DFT results

Compound, Space group, System, Functional, Remark, Result, lab value
Ba2MgRh2, Immm, -, r2SCAN, -, resistivity times mean free path along worst axis 27.0 ×10⁻¹⁶ Ω m², -
TeSe5, C2, "nitrogen replacing selenium, 4c (0.11, 0.61, 0.34)", r²SCAN+rVV10 with HSE06 band edges, -, unpaired electrons (charge 0) 1; unpaired electrons (charge -1) 0.00, -
Ca3YAl8, P3m1, -, r2SCAN, -, shear modulus 49.3 GPa; Young's modulus 118 GPa; Poisson ratio 0.20; density 2.81 g/cm³; hydrostatic bulk modulus 65.4 GPa; universal anisotropy index 0.04, -
wolframite-type scandium tantalate, -, "neutral missing oxygen atom, Wyckoff position 4g (0.28, 0.39, 0.06), O-rich limit", r2SCAN, -, unrelaxed formation energy 6.66 eV; change of net moment 0.0 μB, -
Sr2AgAs2, C2/m, -, r²SCAN+rVV10, -, interband onset 0.66 eV; sunlight absorbed by an opaque piece 63 %; daylight through a 10 nm film 31 %; width of hyperbolic range 0.00 eV; mean interband ε2 from 800 to 2500 nm 2.1, -
a-In0.4O0.6, -, "selenium replacing indium, site-averaged", r2SCAN, the same calculation in HSE06 failed its lab check; a learned potential made the glass, transition level above valence band (+3/+2) 0.56 eV; transition level above valence band (+2/+1) -0.13 eV; transition level above valence band (+1/0) 2.20 eV; transition level above valence band (+3/+1) 0.21 eV, -
Sr9Sn3O2, P-3m1, interstitial aluminum atom, "r²SCAN, against HSE06's band edges", -, "defect's donor level, below the conduction-band bottom 0.18 eV; defect's acceptor level, above the valence-band top 0.16 eV; defect's deepest level, from the nearer band edge 0.16 eV", -
CaF2 (calcium fluoride), Fm-3m, yttrium-vacancy pair (Y_Ca–v_F), PBE0, -, transition level above valence band (+2/+1) 7.38 eV; transition level above valence band (+1/0) 8.07 eV; transition level above valence band (0/-1) 9.55 eV, -
ordered AuGaSe1.5S0.5, C2, -, r2SCAN, -, hole mass (at 18° from [10−1]) 1.0 m_e; hole mass (at 22° from the normal to the bc plane) 1.4 m_e; hole mass (along b) 3.3 m_e, -
PdSiSe3, C2/m, holes, r²SCAN+SOC, "The undoped crystal's own electrons and holes change the coefficient by 10 μV/K or more up to 10¹⁸ per cm³ at 900 K, and the second set's often at heavier doping and lower temperature too. Those values hang on the gap, and on giving electrons and holes the same relaxation time. r2SCAN usually makes a gap too narrow", highest power factor over relaxation time (600 K) 28 ×10¹⁰ W/(m K² s); highest power factor over relaxation time (900 K) 35 ×10¹⁰ W/(m K² s), -
C9H17NO6, P2_1, -, r²SCAN+rVV10, -, electron mass (at 5° from c) 2.2 m_e; electron mass (at 5° from the normal to the bc plane) 11 m_e, -
Y2Si3N6, C2/m, -, vdW-DF-C09, doubtful, hole mass (harmonic mean over directions) 1.033 m_e, -
ordered PbGe0.25Sn0.75, Cm, -, r2SCAN, -, lowest optical phonon at the zone centre (negative if imaginary) 14.17 cm⁻¹, -
C17H15NO4, P1, at 4.5 GPa, HSE06+D3, -, volume 7.9 Å³/atom, "C17H15NO4 (P1) at ambient pressure: volume 10.02 Å³/atom (293 K, diffraction)"
Fe4BiSb12, Im-3, -, r2SCAN, -, "sizes of spin moments (with spin-orbit coupling, Fe) 1.86 μB", -
antiperovskite Yb3SnO, -, -, r²SCAN+rVV10, -, magnetic moment 0.00 μB/atom, -
Ba2Pt4ZnSn3, P-4m2, -, r2SCAN, -, resistivity times mean free path along worst axis 32.8 ×10⁻¹⁶ Ω m², -
SrAg2Zn, Pnma, -, r2SCAN, -, mean Bader basin volume (Sr) 19.7 Å³; mean Bader basin volume (Ag) 25.7 Å³; mean Bader basin volume (Zn) 18.2 Å³, -
Sr3LaAg4, P4/mmm, -, r2SCAN, -, shear modulus 16.2 GPa; Young's modulus 42.1 GPa; Poisson ratio 0.30; density 5.92 g/cm³; hydrostatic bulk modulus 35.0 GPa; universal anisotropy index 0.07, -
KCuPuBr5, C2/c, -, r²SCAN+U, -, mean Bader basin volume (K) 23.7 Å³; mean Bader basin volume (Cu) 16.1 Å³; mean Bader basin volume (Pu) 21.8 Å³; mean Bader basin volume (Br) 41.2 Å³, -
GaSbOS2, P4/nmm, -, HSE06+D3(BJ), -, lowest optical phonon at the zone centre (negative if imaginary) -132.8 cm⁻¹, -
Cd3TeO6, R-3, -, r2SCAN, -, formation energy -1.31 eV/atom, -
ZrTaSi2As2, P4mm, -, r2SCAN, -, reflectance (450 nm) 51 %; reflectance (550 nm) 47 %; reflectance (633 nm) 43 %; reflectance (650 nm) 42 %, -
TiIn2, P4/mmm, -, r2SCAN, -, absorption of a small sphere in water (400 to 700 nm) 12 μm²/μm³; absorption of a small sphere in water (700 to 1350 nm) 6.8 μm²/μm³, -
GdNi4P2, P4_2/mnm, -, r2SCAN, -, plasma frequency 2.63 eV; rms Fermi velocity 2.16 ×10⁵ m/s; resistivity times mean free path 16.9 ×10⁻¹⁶ Ω m²; lowest plasma frequency 2.41 eV; highest plasma frequency 3.04 eV; resistivity times mean free path along best axis 13.6 ×10⁻¹⁶ Ω m², -
NaInNpCl6, P-31c, 237Np Mössbauer spectrum, r2SCAN, -, isomer shift against NpAl2 (Np) -4 mm/s, -
AgMn6(P3O10)(P2O7)2, P2_1/m, -, r²SCAN+U, -, formation energy -2.38 eV/atom, -
Pnnm NiSb2(010) on I4/mmm Sr2ZnN2(001), -, -, r²SCAN+rVV10 with HSE06 band edges, this method failed a lab check: a barrier's change between two metals on one substrate, electron barrier 0.76 eV; hole barrier 0.86 eV, -
Y2CTe, Fd-3m, temperature: 300, "Boltzmann equation in PET-MAD, on a structure that the potential relaxed and DFT didn't", -, "mean lattice thermal conductivity at 300 K by the Boltzmann equation in a learned potential 2.18 W/(m K); lattice thermal conductivity in its best direction at 300 K by the Boltzmann equation in a learned potential 2.18 W/(m K); lattice thermal conductivity in its worst direction at 300 K by the Boltzmann equation in a learned potential 2.18 W/(m K); ratio of the best direction's lattice thermal conductivity to the worst's at 300 K by the Boltzmann equation in a learned potential 1.00; mean lattice thermal conductivity with one isotope of each element at 300 K by the Boltzmann equation in a learned potential 2.18 W/(m K); mean width of the phonons, as a share of their frequency, at 300 K by the Boltzmann equation in a learned potential 3.71 %", -
Rb2CrCl5, P4/mmm, -, r²SCAN+U+rVV10, -, magnetic moment 0.00 μB/atom, -
CrAu6In, P4/mmm, spins ferromagnetic, PBEsol, -, density of states within about 0.4 eV of the Fermi level 0.431 states/eV per atom; spin polarisation near the Fermi level 4.95 %; largest spin moment on one atom 3.604 μB, -
ordered Y2Ge0.5Si0.5S, I-4m2, -, r2SCAN, -, interband ε2 (0.5 eV) 19; interband ε2 (0.75 eV) 17; interband ε2 (1 eV) 16; interband ε2 (1.25 eV) 14; interband ε2 (1.5 eV) 13; interband ε2 (2 eV) 9.4, -